Compound; Space group; System; Method; Remark; Result; experiment
TiCr₂B₂ (titanium chromium boride); I4/mmm, no. 139; -; r2SCAN meta-GGA; -; "EFG tensor eigenvalue Vzz for Ti -2.66 ×10²¹ V/m²; Ti quadrupolar asymmetry parameter ηQ 0.00; unsigned quadrupole coupling constant (QCC) of Ti 15.9 MHz; highest-frequency Ti NQR line 3.40 MHz; EFG tensor eigenvalue Vzz for Cr -1.15 ×10²¹ V/m²; Cr quadrupolar asymmetry parameter ηQ 0.00"; -
Mn₇SnN₂ (manganese tin nitride); P4/mmm, no. 123; -; r2SCAN meta-GGA; -; "N 2p PDOS per atom integrated over occupied states 4.4; occupied N 2p band center relative to the Fermi level -6.06 eV"; -
LaZnHfAs3; P21/m; -; r2SCAN meta-GGA; -; near-Fermi-level density of states (DOS, window half-width ≈ 0.4 eV) 0.113 states/eV per atom; -
Sr2MnN3; P-1; -; r2SCAN + SOC; -; "magnetocrystalline anisotropy constant 0.019 MJ/m³; MCA energy 0.011 meV per magnetic atom"; -
AuSb₂Xe₂F₁₂; P1̄, no. 2; -; r2SCAN+rVV10; -; "unsigned quadrupole coupling constant (QCC) of Xe 210 MHz; highest-frequency Xe NQR line 105 MHz"; -
C₇H₆AgF₃N₂O₂; P1̄, no. 2; -; r2SCAN+rVV10; -; "elastic stiffness C24 1.0 GPa; elastic stiffness C25 1.8 GPa; elastic stiffness C26 -0.5 GPa; elastic stiffness C34 -4.9 GPa; elastic stiffness C35 0.4 GPa; elastic stiffness C36 1.0 GPa"; -
double perovskite La₂CoPtO₆; -; ferromagnetic (001) sheets with alternating magnetization; GGA-PBEsol; -; "calculated density 8.500 g/cm3; mean nearest-neighbour (NN) spacing 2.097 Å"; -
Fe-Ru-Pt compound FeRuPt₁₄; Amm2, no. 38; -; r2SCAN meta-GGA; -; computed energy gap including spin-orbit interaction 0.00 eV; -
Sc₆AsP₂S₃; C2/m, no. 12; -; r2SCAN meta-GGA; -; "EFG tensor eigenvalue Vzz for As 0.33 ×10²¹ V/m²; As quadrupolar asymmetry parameter ηQ 0.37; unsigned quadrupole coupling constant (QCC) of As 2.47 MHz; highest-frequency As NQR line 1.26 MHz; EFG tensor eigenvalue Vzz for P 0.23 ×10²¹ V/m²; P quadrupolar asymmetry parameter ηQ 0.13"; -
BaGd₂Si₃O₁₀; P2₁/m, no. 11; -; r2SCAN meta-GGA; -; "ratio of bulk modulus to shear modulus 2.70; P-wave velocity VP 5.15 km s⁻¹; shear wave velocity 2.56 km s⁻¹; vm 2.87 km s⁻¹; Debye temperature TD 356 K; lower limit of lattice thermal conductivity 0.99 W/(m·K)"; -
RbCsSc₂S₄ (rubidium cesium scandium sulfide); P6̄m2, no. 187; -; r2SCAN meta-GGA; -; static dielectric constant ε0 13; -
As₂Te₂S; R3̄m, no. 166; -; a fit to the RPA's screening (on r2SCAN's bands); -; screening parameter μ 1.26 Å⁻¹; -
LiAgGa₂S₄ (lithium silver gallium sulfide); I4̄2m, no. 121; -; DFT-LDA; -; minimum optical phonon frequency ω_min at the Γ point (imaginary modes negative) 60.78 1/cm; -
Ni-Rh-Pt-Sn compound NiRhPtSn; F4̄3m, no. 216; -; r2SCAN meta-GGA; -; computed energy gap including spin-orbit interaction 0.00 eV; -
Fe(TeO₃)F; P2₁/c, no. 14; at 600 kelvin; r2SCAN+U; -; "100 × F_cubic/F_harmonic at classical thermal displacements 22; percent 4-phonon contribution to τ⁻¹ of heat-carrying phonons 10; 100 × κC/(κP + κC) 21"; -
PbZrO₃ (lead zirconium oxide); P4mm, no. 99; -; r2SCAN meta-GGA; -; ⟨ε∞⟩ 5.55; PbZrO3 (Pbam): electronic permittivity = 4.8
MgGeBr₄; C2/m, no. 12; -; r2SCAN+rVV10 shifted to the HSE06 gap; -; "threshold energy for direct absorption of 1 per micrometer 3.63 eV; computed absorption onset energy minus bandgap 0.29 eV; threshold energy for direct absorption of 10 per micrometer 4.06 eV; α_dir(589 nm) 0.00 per μm; ideal solar cell efficiency for a 0.5 μm thick absorber with direct absorption only 0.7 %"; -
Pd-Au-In compound Pd₂Au₃In; Fddd, no. 70; -; r2SCAN meta-GGA; -; "unscreened Drude plasma energy 7.04 eV; minimum principal-axis bare plasma energy ħω_p,min 6.22 eV; −ε′/ε″ (633 nm) 0.70; solar-weighted absorptance of an optically thick sample 30 %; light transmittance τv of a 10 nm layer 39 %; spectral width of the indefinite-permittivity range 0.00 eV"; -
filled skutterudite YRu₄P₁₂; -; -; r2SCAN meta-GGA; -; phonon energy at which the cumulative resistivity at 77 K reaches 50% of its total 19 meV; -
a-(TiO₂)₀.₇₆₂(Nb₂O₅)₀.₁₀₅(HfO₂)₀.₁₃₃; -; -; r2SCAN+rVV10; a learned potential made the glass; "harmonic cV at 500 K 0.642 J/g·K; harmonic cV at 600 K 0.667 J/g·K"; -
AsSe₂; C2/m, no. 12; -; HSE06 + SOC; -; "undoped thermopower at 600 K with ∇T along the direction of best electrical conduction 80 uV/K; undoped thermopower at 900 K with ∇T along the direction of best electrical conduction 52 uV/K; undoped Seebeck coefficient along the second-best conducting direction at 600 K 151 uV/K; undoped Seebeck coefficient along the second-best conducting direction at 900 K 128 uV/K; Seebeck coeff. (intrinsic, 3rd most conductive direction, 600 K) -971 uV/K; Seebeck coeff. (intrinsic, 3rd most conductive direction, 900 K) -652 uV/K"; -
SrV₂O₆ (strontium vanadium oxide); P3̄1m, no. 162; -; r2SCAN+rVV10; -; computed minimum direct band gap 2.035 eV; -
Pt-Ga compound Pt₅Ga₃; Cmmm, no. 65; (110) surface plane, outermost layer a half layer of Pt, subsurface Ga; r2SCAN meta-GGA; -; tensile surface stress τ averaged over in-plane directions 0.5 N/m; -
Mg4VO5; I4/m; -; r2SCAN+U; -; mean atomic volume 9 Å^3/atom; -
Ni-In compound Ni₃In; Pm3̄m, no. 221; Mn substituting for Ni (Mn(Ni)), 4.17% Mn substitution; HISS; -; max. atomic spin moment ms 4.198 μB; -
CaRh₆SiAs₃; P6̄m2, no. 187; -; r2SCAN meta-GGA; -; "volume-normalised absorption cross-section of a small spherical particle in water over 400–700 nm 13 μm²/μm³; volume-normalised absorption cross-section of a small spherical particle in water over 700–1350 nm 4.8 μm²/μm³"; -
CdVO₃ (cadmium vanadium oxide); Pnma, no. 62; -; r2SCAN+U; -; "Curie point Tc 33 K; mean-field estimate of the ordering temperature 65 K; ΘCW 65 K; magnon energy bandwidth 59 meV; spin-wave stiffness 50 meV Å²; magnetic exchange stiffness (Aex) 0.30 pJ/m"; Curie temperature = 24 K, Curie-Weiss temperature = 46 K (from the magnetic susceptibility, on a polycrystal)
CoAuSb₆ (cobalt gold antimonide); C2/m, no. 12; -; r2SCAN+rVV10; -; computed band-gap energy 0.0 eV; -
Mo₂InC (molybdenum indium carbide); R3m, no. 160; -; PET-OMAD-S (machine-learned potential); -; "stiffness matrix element C44 79.55 GPa; polycrystalline Poisson's ratio ν (Hill average) 0.294; polycrystalline longitudinal sound velocity 5.432 km s⁻¹; transverse wave speed cT in a polycrystalline solid 2.932 km s⁻¹; elastic Debye temperature θD 400.8 K"; -
Ni (111) grown on trigonal La₂O₃ (0001); -; -; r2SCAN+rVV10; this method failed a lab check: work of separation; work of separation 1.27 J m-2; -
Cd5Se3Te2; R3m; -1.5% uniaxial strain along [0001]; MACE-MPA-0 (machine-learned potential); -; minimum optical phonon frequency ω_min at the Γ point (imaginary modes negative) 21.32 1/cm; -
Au2Zn; I4/mmm; -; GGA-PBEsol; without LO-TO splitting; highest optical phonon frequency at Γ 178 1/cm; -